DFT results

With DFT (PBEsol), we obtain for tetragonal Ga₃Co₃MoTi (P4̄m2, no. 115) a formation energy from the elements of -0.22 eV/atom. With r2SCAN+rVV10, we obtain for neutral V_Sb in rhombohedral GaCdSbS (R3m, no. 160) (Sb-rich limit) a formation energy before geometry optimization of 3.79 eV. With r2SCAN with HSE06 band edges, we obtain for Li on Be's site in BeGeN2 (Pna21) (remark: further charges may be stable) an emission FWHM at 300 K for electron capture in charge state 0 of 0.56 eV. Calculations on Y6ScAlN8 (P2/m) with MACE-MPA-0 (machine-learned potential) yield a lowest zone-centre optic mode frequency (negative when imaginary) of -139.0 cm^-1. Calculations on I_Se in monoclinic GeIrSe (P2₁, no. 4) (2a (0.15, 0.75, 0.62), allowed μi giving the lowest defect ΔHf) with r2SCAN with HSE06 band edges (remark: further charges may be stable) yield an E_f(q = +1, EF = E_VBM) of 1.35 eV and an E_f(q = 0, EF = E_VBM) of 2.59 eV. Calculations on monoclinic Au₃Pd₄Zr₂ (C2/m, no. 12) with r2SCAN meta-GGA (remark: metallic, and in good metals electrons carry most of the heat) yield a bulk/shear modulus ratio of 2.95, a longitudinal sound velocity vL of 4.37 km/s, a speed of sound (transverse waves) of 2.11 km/s, a Debye velocity of 2.37 km/s, a Debye temperature TD of 275 K and a minimum lattice thermal conductivity of 0.73 W m⁻¹ K⁻¹. Calculations on a (112̄0) slab of rhombohedral KFrI₂ (R3̄m, no. 166) (film thickness 13.0 Å) with mBEEF yield a surface ionization energy of 5.61 eV. With r2SCAN meta-GGA, we obtain for hexagonal Sc₄SbN₃ (P6₃/mmc, no. 194) an atomic volume of 14.0 Å^3/atom. Calculations on orthorhombic CoTi (Pnma, no. 62) with DFT (PBEsol) yield an elastic Debye temperature θD of 374.1 K. In experiments on CoTi (Pm-3m), the Debye temperature is 400 K (from elastic constants, quoted from Siethoff). With r2SCAN+rVV10, we obtain for monoclinic HfBa₃P₃ (P2₁/c, no. 14) a bandgap calculated with spin–orbit coupling (SOC) of 0.00 eV. Calculations on monoclinic Y₂Te₄O₁₁ (C2/c, no. 15) (600 K) with r2SCAN meta-GGA yield a lattice component of thermal conductivity (κl) of 1.6 W m⁻¹ K⁻¹, an isotopically pure κph of 1.6 W m⁻¹ K⁻¹, a lattice thermal conductivity including grain-boundary scattering (100 nm grains) of 1.4 W m⁻¹ K⁻¹, a lattice thermal diffusivity αL of 0.59 mm²/s, a constant-volume volumetric heat capacity ρc_v of 2.65 MJ/(m³ K) and a heat-capacity-weighted mean anharmonic linewidth relative to frequency (%) of 5.5. With HSE06 hybrid DFT, we obtain for monoclinic ordered Na₀.₅Li₀.₅VO₃ (C2/c, no. 15) a calculated VBM–CBM gap of 4.72 eV.